First-principles data

We ran r²SCAN+rVV10 on CdHgTe2 (Pbcn) and found that its average QTAIM atomic volume of Hg is 29.6 Å^3, its average QTAIM atomic volume of Cd is 23.2 Å^3 and its average QTAIM atomic volume of Te is 39.8 Å^3.

We ran r²SCAN+rVV10 on Tl3AgNp2S6 (C2/m) and found that its principal EFG component Vzz at the Ag site is -3.35 ×10²¹ V/m² and its EFG asymmetry parameter η at the Ag site is 0.49.

We ran r²SCAN+rVV10 on C22H19NOSe (P1) and found that its N 2p orbital occupancy per atom is 2.9, its DOS-weighted average of E − E_VBM over occupied N 2p states is -5.83 eV, its Se 4p orbital occupancy per atom is 4.3 and its DOS-weighted average of E − E_VBM over occupied Se 4p states is -1.15 eV.

We ran vdW-DF-cx on ReNBr2 (Imm2) and found that its E_f is -0.09 eV/atom.

We ran r²SCAN+rVV10 on RhNiBa2 (R3m) and found that its Ba 5p orbital occupancy per atom is 6.0, its occupied Ba 5p band center relative to the Fermi level is -13.76 eV, its Ni 3d orbital occupancy per atom is 9.0, its occupied Ni 3d band center relative to the Fermi level is -1.45 eV, its Rh 4d orbital occupancy per atom is 8.8 and its occupied Rh 4d band center relative to the Fermi level is -2.05 eV.

When Fe3PdSb8 (P2/m) is calculated with DFT (r2SCAN), the elastic constant C44 is 45.6 GPa, the elastic constant C55 is 92.6 GPa, the elastic constant C66 is 79.7 GPa, the elastic constant C15 is -6.5 GPa, the elastic constant C25 is -8.2 GPa and the elastic constant C35 is 5.6 GPa.

We ran hybrid DFT (HSE06) on Zn3P2O8 (P-1) and found that its calculated Eg (direct) is 5.478 eV and its harmonic mean of the directional hole effective masses is 1.762 m0.

We ran DFT (r2SCAN) on Ga9Ni4Ti11 (Cmmm) and found that its Ti 3d partial density of states at the Fermi level per eV per Ti atom is 0.71, its Ni 3d partial density of states at the Fermi level per eV per Ni atom is 0.38, its Ga 4s partial density of states at the Fermi level per eV per Ga atom is 0.013 and its Ga 4p partial density of states at the Fermi level per eV per Ga atom is 0.13.

We ran hybrid DFT (HSE06) on a cadmium monovacancy in CdBiS2Br (C2/m) (Wyckoff position 2a (0, 0, 0)) (remark: further charges may be stable) and found that its transition level ε(4+/2+) measured from the VBM is 0.53 eV, its transition level ε(4+/2+) measured down from the CBM is 2.05 eV, its transition level ε(2+/0) measured from the VBM is 0.98 eV, its transition level ε(2+/0) measured down from the CBM is 1.60 eV, its transition level ε(0/2-) measured from the VBM is 1.00 eV and its transition level ε(0/2-) measured down from the CBM is 1.58 eV.

We ran LDA (VWN) on AsSb (P63/mmc) and found that its density of electronic states g(E) within roughly 0.2 eV on either side of the Fermi level is 0.456 states/eV per atom and its average band velocity magnitude at EF is 9.431 10⁵ m/s.

When CdClI (P21/m) is calculated with GLLB-SC (remark: doubtful), the harmonic mean of the directional hole effective masses is 0.785 m0.

We ran r²SCAN+U on NbTi2O3 (P-62m) and found that its largest atom-resolved magnetic moment is 0.76 Bohr magnetons, its magnetisation μ0M is 0.00 T, its magnitude of the spin polarization at the Fermi level is 0.00 % and its FM stabilisation energy against the most favourable competing order is -107 meV per magnetic atom.

We ran r²SCAN+rVV10 on InHoTe2 (R-3m) and found that its E_f is -1.13 eV/atom.

When Te (C2/m) is calculated with r²SCAN+rVV10 (remark: has imaginary modes; without LO-TO splitting), the maximum zone-center phonon frequency (no LO-TO splitting) is 119 1/cm. When Te (trigonal, P3121) is measured, the highest zone-centre phonon is 140 cm⁻¹ (300 K, Raman scattering).

When CdHgZn2S4 (R3m) (-4.5% uniaxial strain along [11-20], other dimensions held) is calculated with hybrid DFT (HSE06), the nearest-neighbor distance averaged over all atoms is 2.382 Å, the min. Hg–1NN distance is 2.477 Å and the longest Hg–neighbour distance in the first coordination sphere is 2.509 Å.

We ran DFT (r2SCAN) on 2H delafossite AlAgO2 (600 K) and found that its Λ_median of heat-carrying phonons is 16 nm, its median velocity of the phonons responsible for heat conduction is 5.1 km/s and its median τph (heat carriers) is 3.2 ps.

When Ru3TaGe2 (P4/mmm) is calculated with DFT (r2SCAN), the V/N is 14.3 Å3/atom.

We ran DFT (r2SCAN) on LiAgTiF6 (P-31c) and found that its principal EFG component Vzz at the Ti site is 0.80 ×10²¹ V/m², its EFG asymmetry parameter η at the Ti site is 0.00, its absolute value of eQV_zz/h at the titanium nucleus is 4.81 MHz, its highest-frequency Ti NQR line is 1.03 MHz, its principal EFG component Vzz at the F site is 4.91 ×10²¹ V/m² and its EFG asymmetry parameter η at the F site is 0.38.

We ran DFT (r2SCAN) on SrPt2SnSb (P21/m) and found that its imaginary dielectric function ε2 (interband only) at 3 eV is 6.3 and its imaginary dielectric function ε2 (interband only) at 5 eV is 6.7.

We ran DFT (r2SCAN) on Zn2RhSc6 (Immm) and found that its imaginary dielectric function ε2 (interband only) at 3 eV is 9.3 and its imaginary dielectric function ε2 (interband only) at 5 eV is 5.8.

When Al3AgCu4 (Pmma) is calculated with DFT (r2SCAN), the plasma frequency is 6.17 eV, the rms electron group velocity at EF is 9.35 ×10⁵ m/s, the λ × ρ0 is 12.9 ×10⁻¹⁶ Ω m², the minimum unscreened plasma frequency is 5.32 eV, the maximum plasma frequency is 7.12 eV and the ρ0λ along the best axis is 10.5 ×10⁻¹⁶ Ω m².

When Al2Se3 (I41md) is calculated with r²SCAN+rVV10, the B0 is 30 GPa.

When p-type conduction in Cu2Sr2O5 (Pbam) is calculated with r²SCAN + spin-orbit coupling (remark: The undoped crystal's own electrons and holes change the coefficient by 10 μV/K or more up to 10²¹ per cm³ at 300 K, up to 10²¹ at 600 K and up to 10²¹ at 900 K, and the second set's often at heavier doping and lower temperature too. Those values, of which some even have their sign reversed, hang on the overlap, and on giving electrons and holes the same relaxation time. r2SCAN can close a real gap), the S (600 K, doping 1e+18 cm⁻³) is -26 μV K⁻¹, the S (600 K, doping 1e+19 cm⁻³) is -26 μV K⁻¹, the S (600 K, doping 1e+20 cm⁻³) is -25 μV K⁻¹ and the S (600 K, doping 1e+21 cm⁻³) is -11 μV K⁻¹.

We ran DFT (r2SCAN) on Ca2SrBN3 (P4/mmm) and found that its closest B–N contact distance is 1.35 Å, its closest Ca–N contact distance is 2.27 Å and its closest Sr–N contact distance is 2.60 Å.

When Ga4As3Bi (Amm2) (Imm2 ordering) is calculated with SevenNet-0 (machine-learned potential), the ΔE vs. Amm2 order is -0.001 meV atom⁻¹.

We ran DFT (r2SCAN) on MgZr2Rh (P4mm) (at 3 GPa) and found that its lowest optical phonon frequency at Γ (imaginary shown as negative) is 131.1 1/cm.

We ran hybrid DFT (HSE06) on FeMgLi2Si5O13 (P-1) and found that its calculated Eg is 3.97 eV.

We ran DFT (r2SCAN) on Fe4VTi (F-43m) and found that its DOS at the Fermi level is 1.18 per eV per atom.

When body-centered cubic K is calculated with MS2, the V/N is 74.1 Å3/atom. When K (Im-3m) is measured, the volume is 75.62 Å³/atom (diffraction).

When Cu2NiCo (P-6m2) is calculated with DFT-PBEsol, the E_f is 0.09 eV/atom.

We ran DFT (r2SCAN) on In9Ni13 (C2/m) and found that its B0 is 141 GPa.

When SnCu5As (P4/mmm) is calculated with DFT (r2SCAN) (remark: metallic, and in good metals electrons carry most of the heat), the B/G is 3.73, the longitudinal speed of sound is 4.38 km/s, the S-wave velocity VS is 1.95 km/s, the Debye velocity is 2.20 km/s, the ΘD is 268 K and the minimum lattice thermal conductivity κ_min is 0.77 W/(m K).